formula  space group  case  functional  volume [Å³ per atom]  measured
Hg5 S2 Te3  I-4m2  -  PET-OMAD-S (machine-learned potential)  30.6  -
hexagonal ZrO  -  +1% biaxial strain in the (0001) plane  GGA-PBEsol  12.7  unstrained ZrO (Fm-3m): volume 12.33 Å³/atom (diffraction)